Crystal	Symmetry	System	Theory	Remark	Result	lab value
tetragonal TlNpO$_3$	P4/mbm	-	r2SCAN+U	-	shortest Np–O bond length 2.01 Å; shortest Tl–O bond length 3.07 Å	-
orthorhombic SnO$_2$	Pbca	+1.5% (001) biaxial strain	optPBE-vdW	-	energy difference ΔE with respect to the unstrained lattice 3.691 meV/atom; half-trace of the in-plane stress tensor (compression negative) 2.245 GPa	-
tetragonal ZrNbMo	I4mm	-	r²SCAN	-	electron occupation of the 4d subshell per zirconium atom 3.0; occupied Zr 4d band centre relative to E$_F$ -1.64 eV; electron occupation of the 4d subshell per niobium atom 4.2; occupied Nb 4d band centre relative to E$_F$ -1.77 eV; electron occupation of the 4d subshell per molybdenum atom 5.3; occupied Mo 4d band centre relative to E$_F$ -1.81 eV	-
chalcopyrite BeGeP$_2$	-	-	r2SCAN + SOC	The undoped crystal's own electrons and holes change the coefficient by 10 μV/K or more up to 10¹⁸ per cm³ at 900 K, and the second set's often at heavier doping and lower temperature too. Those values hang on the gap, and on giving electrons and holes the same relaxation time. r2SCAN usually makes a gap too narrow. HSE06 gives these bands a gap of 1.58 eV	Seebeck coefficient S (undoped, DOS scattering, 600 K) -278 μV/K; Seebeck coefficient S (undoped, DOS scattering, 900 K) -155 μV/K	-
Rb5Li6B11O22	C2	-	r²SCAN	signs depend on the cell's orientation	piezoelectric stress coefficient e$_{14}$ 0.07 C m⁻²; piezoelectric stress coefficient e$_{16}$ 0.02 C m⁻²; piezoelectric stress coefficient e$_{21}$ 0.19 C m⁻²; piezoelectric stress coefficient e$_{22}$ -0.03 C m⁻²; piezoelectric stress coefficient e$_{23}$ 0.18 C m⁻²; piezoelectric stress coefficient e$_{25}$ -0.02 C m⁻²	-
Pd5AuAl3	P63/mcm	-	r²SCAN	-	bare plasma frequency ω$_{pl}$ 5.41 eV; Fermi velocity v$_F$ (rms) 6.92 ×10⁵ m/s; bulk resistivity × electron mean free path 12.8 ×10⁻¹⁶ Ω m²; min. plasma freq. 4.84 eV; largest intraband plasma frequency 5.67 eV; best-axis ρλ 12.0 ×10⁻¹⁶ Ω m²	-
Ni2SiO4	Fd-3m	Ni 2p3/2 core level	HSE	-	electron binding energy with the valence band edge E$_v$ taken as zero 851.74 eV	-
hexagonal YNiBi	P6$_3$mc	-	r²SCAN	-	ΔE$_f$ -0.66 eV/atom	-
C5H9Br4FeN2	P21	-	r2SCAN+rVV10	-	atomic volume 14.5 Å³/atom	volume = 15.59 Å³/atom (298 K, diffraction)
γ-BiB$_3$O$_6$	-	temperature: 600 K	r²SCAN	-	a-axis phonon thermal conductivity κ$_{ph}$ 2.9 W/mK; κ$_L$ along b 3.1 W/mK; phonon thermal conductivity parallel to c 2.5 W/mK	-
tetragonal Hf$_2$Pd$_2$Ni$_2$ZnGa	P-4m2	2:2 superlattice	OFR2	-	ΔE$_f$ -0.57 eV/atom	-
orthorhombic Hf$_4$Nb$_8$InSi$_{12}$Sb$_8$Te$_4$	Cmmm	-	r2SCAN+rVV10	-	modulus of rigidity (G) 55 GPa; Young's modulus 133 GPa	-
monoclinic Sr$_2$Ag$_2$Zn	C2/m	-	r²SCAN	-	shortest Ag–Zn bond length 2.67 Å; shortest Sr–Ag bond length 3.26 Å	-
CuMoO4	P-1	-	r²SCAN	-	average linear coefficient of thermal expansion (CTE) at 100 K 9.8 ppm/K; average linear coefficient of thermal expansion (CTE) at 200 K 13.1 ppm/K; average linear coefficient of thermal expansion (CTE) at room temperature 14.2 ppm/K; average linear coefficient of thermal expansion (CTE) at 400 K 14.7 ppm/K; average linear coefficient of thermal expansion (CTE) at 500 K 14.9 ppm/K	-
TlCuSe	P4/nmm	-	r2SCAN+rVV10 shifted to the HSE06 gap	-	static index of refraction (electronic only) 3.61; ε$_{inf}$ 13.1; RI at 589 nm 4.33; birefringence in the long-wavelength limit 0.285; birefringence (λ = 589 nm) 0.035; direct absorption edge (α = 1 μm⁻¹) 1.49 eV	-
Ca3Ni4Zn4	I-43m	-	r²SCAN	-	modulus of rigidity (G) 30.9 GPa; Young's modulus 81.9 GPa; Poisson's ratio ν 0.33; ρ$_{calc}$ 5.20 g/cm³; bulk modulus (K) 78.2 GPa; universal elastic anisotropy index 0.02	-
AgScTe2O8	Cmmm	-	r²SCAN	-	bare plasma frequency ω$_{pl}$ 0.35 eV; Fermi velocity v$_F$ (rms) 1.46 ×10⁵ m/s; bulk resistivity × electron mean free path 765 ×10⁻¹⁶ Ω m²; min. plasma freq. 0.25 eV; largest intraband plasma frequency 0.40 eV; best-axis ρλ 566 ×10⁻¹⁶ Ω m²	-
hexagonal Sr$_3$Co(CN)$_3$	P6$_3$/m	-	r²SCAN	-	atomic volume 17.6 Å³/atom	-
orthorhombic HfZr$_3$Ru$_4$	Pmmm	-	r²SCAN	-	position of the reflectivity dip 460 nm; reflectivity at the dip wavelength 47 %	-
NiFeCr4S8	F-43m	-	r²SCAN	-	net magnetic moment μ 0.43 Bohr magnetons per atom	-
orthorhombic IrPdSi$_2$	Pmn2$_1$	-	PET-OMat-S (machine-learned potential)	-	lowest zone-center optical phonon frequency (negative if imaginary) 84.86 cm^-1	-
tetragonal SrSc$_2$Pd$_3$	P4/mmm	-	r²SCAN	-	absorption cross section per unit volume of a small sphere in water from 400 to 700 nm 32 μm²/μm³; absorption cross section per unit volume of a small sphere in water from 700 to 1350 nm 5.9 μm²/μm³	-
cuprite-type Ag$_2$O	-	O self-interstitial	HSE	-	(1+/0) defect level above the top of the valence band 0.03 eV; (1+/0) defect level below the bottom of the conduction band 1.12 eV; (0/1-) defect level above the top of the valence band 1.04 eV; (0/1-) defect level below the bottom of the conduction band 0.11 eV	-
monoclinic Na$_3$Ce$_2$AgSe$_6$	C2/m	-	r2SCAN+rVV10 shifted to the HSE06 gap	-	calculated absorption onset energy minus bandgap 0.10 eV; direct absorption edge (α = 10 μm⁻¹) 1.72 eV; ideal solar cell efficiency for a 0.5 μm thick absorber with direct absorption only 28.0 %	-